CeIr5Si2 in Immm, no. 71 by r2SCAN → crystal density 15.11 g/cm³, formation energy ΔEcp relative to the most competing phases -7 meV per atom, cohesive energy Ec 6.89 eV/atom, electronic density of states at the Fermi level N(EF) 0.63 per eV per atom
VNbO4 in Imm2, no. 44 by PBEsol → maximum site-projected spin moment 1.540 μ_B
C8N4S8 in P-1, no. 2 by r²SCAN+D4 → formation enthalpy 0.44 eV/atom
Ni5Rh4Pt in I41/a, no. 88 by r2SCAN → crystal density 11.87 g/cm³, formation energy ΔEcp relative to the most competing phases 28 meV per atom, cohesive energy Ec 5.08 eV/atom, electronic density of states at the Fermi level N(EF) 1.08 per eV per atom
ZrMoSe3Te in P3m1, no. 156 by optB88-vdW → calculated E_gap 0.00 eV
ordered In0.5Al1.5O3 in C2/m, no. 12 by HSE06 → calculated minimum direct band gap 5.077 eV
α-alane (AlH3), (10-10) plane strained biaxially by +2%, remaining dimensions unchanged by r2SCAN → strain energy 2.428 meV per atom, mean in-plane stress σ∥ (positive = tensile) 2.450 GPa
KLiBe2F6 in C2/c, no. 15 by r²SCAN+rVV10 → lowest optical phonon frequency at Γ 29 cm^-1, top of the phonon spectrum at Γ with the LO–TO correction applied 1033 cm^-1
B1 NbC, (111) plane strained biaxially by +1.6%, remaining dimensions unchanged by r2SCAN → min. optical phonon freq. at Γ (imag. as negative) 474.4 cm^-1
NaLiCu2Te2 in P4/nmm, no. 129 by HSE06 → calculated E_gap 1.86 eV
Mg4BeSi10O25 in Cc, no. 9, pH: 7 by a Pourbaix diagram (r²SCAN, with tabulated energies of ions and oxides) → ΔG_pbx (pH 7, 1.23 V) 0.11 eV/atom, proportion of atoms other than O and H forming aqueous or gaseous species at 1.23 V and pH 7 93 %, PBR based on oxygen-containing solid products (pH 7, 1.23 V) 0.0
CsCuZrS3 in Cmcm, no. 63 by r2SCAN → crystal density 4.40 g/cm³, formation energy ΔEcp relative to the most competing phases -102 meV per atom, cohesive energy Ec 4.69 eV/atom
SnTe2 in I41/amd, no. 141, neutral Cu in an interstitial position, 24-atom simulation cell by r²SCAN+SOC → density of electronic states g(E) within roughly 0.4 eV on either side of the Fermi level 0.511 states/eV per atom
NOI in Pmc21, no. 26 by r²SCAN+D4 → net magnetic moment μ 0.00 μB/atom
Na2AuSb in Cmcm by HSE06 → calculated E_gap 0.68 eV
SrCaBiH in P4/nmm by r2SCAN → calculated E_gap 0.86 eV
Ga2S2Se(010) slab in Cc, no. 9, slab thickness = 6.6 Å by PBEsol → surface energy σ 0.37 J m-2
Zr2CoAl3 in P63/mmc, no. 194 by r2SCAN → crystal density 5.37 g/cm³, formation energy ΔEcp relative to the most competing phases 3 meV per atom, cohesive energy Ec 5.04 eV/atom, electronic density of states at the Fermi level N(EF) 0.41 per eV per atom
CsAg2Bi in I41/amd, no. 141 by PBEsol → crystal density 5.90 g/cm³, electronic density of states at the Fermi level N(EF) 0.04 per eV per atom
Ba2BiPaO6 in Fm-3m, no. 225 by r2SCAN → net magnetic moment μ 0.00 μB/atom
K30CdO16 in Fmmm, no. 69 by r2SCAN → atomic volume 21.8 Å³/atom
TaTiAl6 in P-6m2, no. 187 by PET-MAD-S 1.6 (machine-learned potential) → Hill-averaged shear modulus GH 43.00 GPa, E_VRH 113.8 GPa, C11 187.4 GPa, C12 131.3 GPa, C13 42.85 GPa, C33 177.0 GPa
Sb2O2(SO4) in I-42d, no. 122 by PBE → net magnetic moment μ 0.00 μB/atom
Ti4C3N in Pm-3m by LDA → density of electronic states g(E) within roughly 0.4 eV on either side of the Fermi level 0.224 states/eV per atom, Hill-averaged shear modulus GH 217.2 GPa, E_VRH 522.8 GPa, highest Γ-point phonon frequency of the simulation cell 617.6 cm^-1, ΔH_mix relative to TiC (Fm-3m) and TiN (Fm-3m) -32.73 meV per atom, Poisson's ratio (Hill) 0.204
Na3Mg3As2P in P4/nmm, no. 129 by r2SCAN → atomic volume 22.3 Å³/atom
CsCuH2 in C2/c, no. 15, temperature: 600, bands: hse06, doping: 21 by Boltzmann transport at a constant relaxation time (r²SCAN's bands fitted to HSE06's, with spin-orbit coupling) → thermoelectric power for 10²¹ electrons/cm³ at 600 K assuming a constant relaxation time -54 uV/K, conductivity mass for n-type doping of 10²¹ cm⁻³ at 600 K 0.57 m₀, complexity factor Nv*K* for n-type doping of 10²¹ carriers/cm³ at 600 K 2.1, doping-optimized n-type power factor at 600 K for a 10 fs scattering time 14.5 μW/(cm K²), best-axis power factor S²σ at optimal electron doping at 600 K for a relaxation time of 10 fs 18.7 μW/(cm K²), ratio of the maximum n-type power factor along the best axis to the worst-axis power factor at the same carrier concentration and 600 K 1.7
ordered Ge0.5Si0.5C in P-4m2, no. 115, +0.5% [001] uniaxial strain by PBEsol → hole effective mass (harmonic mean over directions) 0.407 m₀, Hill-averaged shear modulus GH 166.9 GPa, E_VRH 392.7 GPa, C11 460.4 GPa, C12 24.88 GPa
ordered Ga0.5Al0.5Sb in C2/m, no. 12, ε_biax = +2% in the (001) plane by r2SCAN (remark: doubtful) → strain energy 7.292 meV per atom
AcInNb2O7 in Amm2, no. 38 by r2SCAN → formation enthalpy -2.87 eV/atom
IrSbS in Pmn21 by r²SCAN+rVV10 → formation enthalpy -0.56 eV/atom
rutile GeO2 in P42/mnm, at 1.5 GPa by GW (G0W0 from PBE) → calculated E_gap 3.72 eV; vs expt.: GeO2 (rutile, P42/mnm) at ambient pressure: band gap = 4.6 eV
PaAl2 in P63/mmc by r2SCAN (remark: the magnetic order is undecided) → site magnetic moment (max.) 0.53 μ_B, magnetization 0.15 T, absolute spin polarisation at the Fermi level 20 %, min(E_non-FM) − EFM 2 meV per magnetic atom